{"compound": "Na₂Ni(SeO₄)₂·2H₂O", "space_group": "P1̄, no. 2", "method": "r2SCAN+U", "vib. entropy (50 K) [J/(mol K)]": 25, "vib. entropy (100 K) [J/(mol K)]": 93, "vib. entropy (200 K) [J/(mol K)]": 226, "vib. entropy (298 K) [J/(mol K)]": 336, "vib. entropy (600 K) [J/(mol K)]": 580, "vib. entropy (1000 K) [J/(mol K)]": 788}
{"compound": "Te₂Se", "space_group": "P6₃mc, no. 186", "method": "r2SCAN+rVV10", "vib. entropy (50 K) [J/(mol K)]": 27.3, "vib. entropy (100 K) [J/(mol K)]": 64.2, "vib. entropy (200 K) [J/(mol K)]": 111.0, "vib. entropy (298 K) [J/(mol K)]": 140.1, "vib. entropy (600 K) [J/(mol K)]": 191.7, "vib. entropy (1000 K) [J/(mol K)]": 229.8}
{"compound": "Y2CS", "space_group": "R-3m", "method": "r2SCAN", "vib. entropy (50 K) [J/(mol K)]": 5.2, "vib. entropy (100 K) [J/(mol K)]": 25.2, "vib. entropy (200 K) [J/(mol K)]": 67.6, "vib. entropy (298 K) [J/(mol K)]": 100.4, "vib. entropy (600 K) [J/(mol K)]": 165.6, "vib. entropy (1000 K) [J/(mol K)]": 215.2}
{"compound": "NaSrP", "space_group": "P6̄2m, no. 189", "method": "r2SCAN+rVV10", "vib. entropy (50 K) [J/(mol K)]": 9.3, "vib. entropy (100 K) [J/(mol K)]": 33.0, "vib. entropy (200 K) [J/(mol K)]": 73.5, "vib. entropy (298 K) [J/(mol K)]": 101.1, "vib. entropy (600 K) [J/(mol K)]": 151.8, "vib. entropy (1000 K) [J/(mol K)]": 189.6}
{"compound": "MgGaRhO₄", "space_group": "P4₁22, no. 91", "method": "r2SCAN", "vib. entropy (50 K) [J/(mol K)]": 3.5, "vib. entropy (100 K) [J/(mol K)]": 18.9, "vib. entropy (200 K) [J/(mol K)]": 63.0, "vib. entropy (298 K) [J/(mol K)]": 107.8, "vib. entropy (600 K) [J/(mol K)]": 210.0, "vib. entropy (1000 K) [J/(mol K)]": 294.7}
{"compound": "BaMg₅Bi₄", "space_group": "P3̄m1, no. 164", "method": "r2SCAN+rVV10", "vib. entropy (50 K) [J/(mol K)]": 79, "vib. entropy (100 K) [J/(mol K)]": 181, "vib. entropy (200 K) [J/(mol K)]": 326, "vib. entropy (298 K) [J/(mol K)]": 420, "vib. entropy (600 K) [J/(mol K)]": 590, "vib. entropy (1000 K) [J/(mol K)]": 717}
{"compound": "Zn₂Mo₃O₈", "space_group": "P6₃mc, no. 186", "method": "r2SCAN+U", "vib. entropy (50 K) [J/(mol K)]": 9, "vib. entropy (100 K) [J/(mol K)]": 44, "vib. entropy (200 K) [J/(mol K)]": 135, "vib. entropy (298 K) [J/(mol K)]": 221, "vib. entropy (600 K) [J/(mol K)]": 411, "vib. entropy (1000 K) [J/(mol K)]": 568}
{"compound": "chalcopyrite silver aluminum telluride (AgAlTe2)", "method": "r2SCAN+rVV10", "vib. entropy (50 K) [J/(mol K)]": 34.4, "vib. entropy (100 K) [J/(mol K)]": 74.0, "vib. entropy (200 K) [J/(mol K)]": 129.6, "vib. entropy (298 K) [J/(mol K)]": 166.4, "vib. entropy (600 K) [J/(mol K)]": 234.0, "vib. entropy (1000 K) [J/(mol K)]": 284.4}
{"compound": "inverse spinel nickel aluminate (NiAl2O4)", "space_group": "P4₁22, no. 91", "experiment": "NiAl2O4 (Fd-3m): standard entropy 98.4 J/(mol K) (298 K)", "method": "r2SCAN+U", "vib. entropy (50 K) [J/(mol K)]": 1.4, "vib. entropy (100 K) [J/(mol K)]": 11.2, "vib. entropy (200 K) [J/(mol K)]": 47.6, "vib. entropy (298 K) [J/(mol K)]": 87.5, "vib. entropy (600 K) [J/(mol K)]": 184.8, "vib. entropy (1000 K) [J/(mol K)]": 268.1}
{"compound": "BaIr₂P₂", "space_group": "I4/mmm, no. 139", "method": "r2SCAN", "vib. entropy (50 K) [J/(mol K)]": 23.0, "vib. entropy (100 K) [J/(mol K)]": 62.0, "vib. entropy (200 K) [J/(mol K)]": 124.0, "vib. entropy (298 K) [J/(mol K)]": 167.5, "vib. entropy (600 K) [J/(mol K)]": 250.5, "vib. entropy (1000 K) [J/(mol K)]": 313.5}
{"compound": "Ca₂MnWO₆", "space_group": "R3, no. 146", "method": "r2SCAN+U", "vib. entropy (50 K) [J/(mol K)]": 13, "vib. entropy (100 K) [J/(mol K)]": 51, "vib. entropy (200 K) [J/(mol K)]": 135, "vib. entropy (298 K) [J/(mol K)]": 207, "vib. entropy (600 K) [J/(mol K)]": 359, "vib. entropy (1000 K) [J/(mol K)]": 481}
{"compound": "TaZn₂", "space_group": "P6₃/mmc, no. 194", "method": "r2SCAN", "vib. entropy (50 K) [J/(mol K)]": 7.5, "vib. entropy (100 K) [J/(mol K)]": 31.2, "vib. entropy (200 K) [J/(mol K)]": 71.7, "vib. entropy (298 K) [J/(mol K)]": 99.0, "vib. entropy (600 K) [J/(mol K)]": 149.7, "vib. entropy (1000 K) [J/(mol K)]": 187.5}
{"compound": "barium calcium tungstate (Ba2CaWO6)", "space_group": "C2/m, no. 12", "method": "r2SCAN", "vib. entropy (50 K) [J/(mol K)]": 28, "vib. entropy (100 K) [J/(mol K)]": 84, "vib. entropy (200 K) [J/(mol K)]": 182, "vib. entropy (298 K) [J/(mol K)]": 257, "vib. entropy (600 K) [J/(mol K)]": 413, "vib. entropy (1000 K) [J/(mol K)]": 535}
{"compound": "niobium oxytriiodide (NbOI3)", "space_group": "C2, no. 5", "method": "r2SCAN+rVV10", "vib. entropy (50 K) [J/(mol K)]": 40.5, "vib. entropy (100 K) [J/(mol K)]": 89.0, "vib. entropy (200 K) [J/(mol K)]": 156.0, "vib. entropy (298 K) [J/(mol K)]": 200.0, "vib. entropy (600 K) [J/(mol K)]": 283.0, "vib. entropy (1000 K) [J/(mol K)]": 345.5}
{"compound": "orthorhombic MgGeN2", "space_group": "Pna21", "method": "r2SCAN", "vib. entropy (50 K) [J/(mol K)]": 1.6, "vib. entropy (100 K) [J/(mol K)]": 9.6, "vib. entropy (200 K) [J/(mol K)]": 33.2, "vib. entropy (298 K) [J/(mol K)]": 56.8, "vib. entropy (600 K) [J/(mol K)]": 112.8, "vib. entropy (1000 K) [J/(mol K)]": 160.0}
{"compound": "Cu₂GaCrO₄", "space_group": "P3̄m1, no. 164", "method": "r2SCAN+U", "vib. entropy (50 K) [J/(mol K)]": 12.0, "vib. entropy (100 K) [J/(mol K)]": 41.6, "vib. entropy (200 K) [J/(mol K)]": 102.4, "vib. entropy (298 K) [J/(mol K)]": 156.8, "vib. entropy (600 K) [J/(mol K)]": 275.2, "vib. entropy (1000 K) [J/(mol K)]": 372.8}
{"compound": "CsFeI₃", "space_group": "C2/c, no. 15", "method": "r2SCAN+U+rVV10", "vib. entropy (50 K) [J/(mol K)]": 69.0, "vib. entropy (100 K) [J/(mol K)]": 138.0, "vib. entropy (200 K) [J/(mol K)]": 218.5, "vib. entropy (298 K) [J/(mol K)]": 267.5, "vib. entropy (600 K) [J/(mol K)]": 354.0, "vib. entropy (1000 K) [J/(mol K)]": 417.5}
{"compound": "farringtonite-type cobalt phosphate (Co3(PO4)2)", "space_group": "P2₁/c, no. 14", "method": "r2SCAN+U", "vib. entropy (50 K) [J/(mol K)]": 14, "vib. entropy (100 K) [J/(mol K)]": 56, "vib. entropy (200 K) [J/(mol K)]": 147, "vib. entropy (298 K) [J/(mol K)]": 225, "vib. entropy (600 K) [J/(mol K)]": 403, "vib. entropy (1000 K) [J/(mol K)]": 554}
{"compound": "SrAu₂S₄", "space_group": "I4₁/a, no. 88", "method": "r2SCAN", "vib. entropy (50 K) [J/(mol K)]": 30.1, "vib. entropy (100 K) [J/(mol K)]": 80.5, "vib. entropy (200 K) [J/(mol K)]": 165.2, "vib. entropy (298 K) [J/(mol K)]": 225.4, "vib. entropy (600 K) [J/(mol K)]": 341.6, "vib. entropy (1000 K) [J/(mol K)]": 429.1}
{"compound": "moncheite (platinum ditelluride) (PtTe2)", "experiment": "standard entropy 122 J/(mol K) (298.15 K, relaxation and adiabatic calorimetry from 2 K)", "method": "r2SCAN+rVV10", "vib. entropy (50 K) [J/(mol K)]": 17.1, "vib. entropy (100 K) [J/(mol K)]": 48.3, "vib. entropy (200 K) [J/(mol K)]": 93.0, "vib. entropy (298 K) [J/(mol K)]": 121.5, "vib. entropy (600 K) [J/(mol K)]": 172.8, "vib. entropy (1000 K) [J/(mol K)]": 210.9}
{"compound": "pyrite-type ruthenium diselenide (RuSe2)", "experiment": "standard entropy 80.8 J/(mol K) (298 K)", "method": "r2SCAN", "vib. entropy (50 K) [J/(mol K)]": 3.6, "vib. entropy (100 K) [J/(mol K)]": 19.8, "vib. entropy (200 K) [J/(mol K)]": 55.5, "vib. entropy (298 K) [J/(mol K)]": 81.6, "vib. entropy (600 K) [J/(mol K)]": 131.7, "vib. entropy (1000 K) [J/(mol K)]": 169.5}
{"compound": "CoMnO4", "space_group": "Pmc21", "method": "r2SCAN+U+rVV10", "vib. entropy (50 K) [J/(mol K)]": 3.6, "vib. entropy (100 K) [J/(mol K)]": 13.8, "vib. entropy (200 K) [J/(mol K)]": 45.0, "vib. entropy (298 K) [J/(mol K)]": 79.8, "vib. entropy (600 K) [J/(mol K)]": 163.8, "vib. entropy (1000 K) [J/(mol K)]": 235.8}
{"compound": "TlEuMo2O8", "space_group": "P4/nnc", "method": "r2SCAN", "vib. entropy (50 K) [J/(mol K)]": 47, "vib. entropy (100 K) [J/(mol K)]": 114, "vib. entropy (200 K) [J/(mol K)]": 228, "vib. entropy (298 K) [J/(mol K)]": 313, "vib. entropy (600 K) [J/(mol K)]": 492, "vib. entropy (1000 K) [J/(mol K)]": 637}
{"compound": "montroydite (mercuric oxide) (HgO)", "experiment": "standard entropy 70.3 J/(mol K) (298.15 K, evaluated compilation)", "method": "r2SCAN+rVV10", "vib. entropy (50 K) [J/(mol K)]": 14.6, "vib. entropy (100 K) [J/(mol K)]": 31.0, "vib. entropy (200 K) [J/(mol K)]": 53.8, "vib. entropy (298 K) [J/(mol K)]": 69.8, "vib. entropy (600 K) [J/(mol K)]": 101.8, "vib. entropy (1000 K) [J/(mol K)]": 126.6}
{"compound": "SrInF5", "space_group": "C2/c", "method": "r2SCAN", "vib. entropy (50 K) [J/(mol K)]": 25.2, "vib. entropy (100 K) [J/(mol K)]": 72.1, "vib. entropy (200 K) [J/(mol K)]": 151.9, "vib. entropy (298 K) [J/(mol K)]": 210.0, "vib. entropy (600 K) [J/(mol K)]": 323.4, "vib. entropy (1000 K) [J/(mol K)]": 410.2}
{"compound": "ZrTaC₂", "space_group": "R3̄m, no. 166", "method": "r2SCAN", "vib. entropy (50 K) [J/(mol K)]": 4.4, "vib. entropy (100 K) [J/(mol K)]": 18.8, "vib. entropy (200 K) [J/(mol K)]": 48.8, "vib. entropy (298 K) [J/(mol K)]": 75.2, "vib. entropy (600 K) [J/(mol K)]": 134.4, "vib. entropy (1000 K) [J/(mol K)]": 182.4}
{"compound": "Li₂SO₄·H₂O", "space_group": "P2₁, no. 4", "experiment": "standard entropy 164 J/(mol K) for Li2SO4(H2O) (298.15 K)", "method": "r2SCAN", "vib. entropy (50 K) [J/(mol K)]": 12, "vib. entropy (100 K) [J/(mol K)]": 40, "vib. entropy (200 K) [J/(mol K)]": 98, "vib. entropy (298 K) [J/(mol K)]": 149, "vib. entropy (600 K) [J/(mol K)]": 271, "vib. entropy (1000 K) [J/(mol K)]": 378}
{"compound": "AgGaSiS4", "space_group": "I-4", "method": "r2SCAN", "vib. entropy (50 K) [J/(mol K)]": 28.0, "vib. entropy (100 K) [J/(mol K)]": 72.1, "vib. entropy (200 K) [J/(mol K)]": 147.7, "vib. entropy (298 K) [J/(mol K)]": 205.1, "vib. entropy (600 K) [J/(mol K)]": 317.8, "vib. entropy (1000 K) [J/(mol K)]": 404.6}
{"compound": "Cu₂CdGeTe₂S₂", "space_group": "C2, no. 5", "method": "r2SCAN", "vib. entropy (50 K) [J/(mol K)]": 47.2, "vib. entropy (100 K) [J/(mol K)]": 119.2, "vib. entropy (200 K) [J/(mol K)]": 227.2, "vib. entropy (298 K) [J/(mol K)]": 300.8, "vib. entropy (600 K) [J/(mol K)]": 435.2, "vib. entropy (1000 K) [J/(mol K)]": 536.8}
{"compound": "lanthanum lutetium oxide (LaLuO3)", "space_group": "R3̄, no. 148", "method": "r2SCAN", "vib. entropy (50 K) [J/(mol K)]": 12.0, "vib. entropy (100 K) [J/(mol K)]": 37.5, "vib. entropy (200 K) [J/(mol K)]": 86.5, "vib. entropy (298 K) [J/(mol K)]": 125.5, "vib. entropy (600 K) [J/(mol K)]": 204.5, "vib. entropy (1000 K) [J/(mol K)]": 266.5}
{"compound": "huangite (CaAl₆(SO₄)₄(OH)₁₂)", "method": "r2SCAN+rVV10", "vib. entropy (50 K) [J/(mol K)]": 26, "vib. entropy (100 K) [J/(mol K)]": 107, "vib. entropy (200 K) [J/(mol K)]": 347, "vib. entropy (298 K) [J/(mol K)]": 581, "vib. entropy (600 K) [J/(mol K)]": 1173, "vib. entropy (1000 K) [J/(mol K)]": 1714}
{"compound": "KAg₂FeV₂O₈", "space_group": "P3̄, no. 147", "method": "r2SCAN+U", "vib. entropy (50 K) [J/(mol K)]": 43, "vib. entropy (100 K) [J/(mol K)]": 120, "vib. entropy (200 K) [J/(mol K)]": 255, "vib. entropy (298 K) [J/(mol K)]": 357, "vib. entropy (600 K) [J/(mol K)]": 568, "vib. entropy (1000 K) [J/(mol K)]": 738}